Calculated properties

With hybrid DFT (HSE06), we obtain for monoclinic Ti2HfSe6 (C2/m) a calculated Eg (direct) of 0.755 eV.
Calculations on a freestanding sheet of orthorhombic MoO2Cl2 (Pmc21) (1-layer slab) with HISS+SOC yield a calculated Eg (direct) of 3.779 eV.
Calculations on tetragonal Zr3Sr2BaO9 (P4/mmm) with PBE0-1/3 yield a calculated Eg (direct) of 6.736 eV.
With PBE0, we obtain for monoclinic InTl2KBr4 (P2/m) a calculated Eg (direct) of 3.158 eV.
Calculations on Na2H16SO12 (P-1) (+2.25% biaxial strain in the (001) plane) with HSE06+D3 yield a calculated Eg (direct) of 7.021 eV.
With WC, we obtain for tetragonal SnZnAg2S4 (P-42c) a calculated Eg (direct) of 0.436 eV.
With BEEF-vdW, we obtain for tetragonal Zn2SrAs2 (I4/mmm) a calculated Eg (direct) of 0.603 eV.
Calculations on triclinic C6H11NSe5 (P1) (under 8 GPa) with TPSSh yield a calculated Eg (direct) of 1.903 eV.
With DFT-LDA, we obtain for monoclinic Ge4S2SeTe (Cm) (under 1.5 GPa) (remark: doubtful: the gap is so narrow that the bands may be crossed or inverted) a calculated Eg (direct) of 0.040 eV.
Calculations on a trigonal ZnCd2Se3(11-20) slab (P3m1) (6.3-Å-thick slab) with hybrid DFT (HSE06) yield a calculated Eg (direct) of 2.467 eV. Experimentally, bulk ZnCd2Se3 (alloy, P63mc) has a band gap of 1.99 eV (295 K, photoluminescence).
With TASK, we obtain for monoclinic Sn2BaO3 (C2/c) (sheared by +1.5% between the [001] and [010] axes) a calculated Eg (direct) of 2.474 eV.
With hybrid DFT (HSE06), we obtain for Pb2ZrO2Se2 (I4/mmm) a calculated Eg (direct) of 2.169 eV, an isotropic shear modulus μ (Hill approximation) of 49.01 GPa, an E_Hill of 123.2 GPa, an elastic stiffness c11 of 209.9 GPa, an elastic stiffness c12 of 90.97 GPa and an elastic stiffness c13 of 32.80 GPa.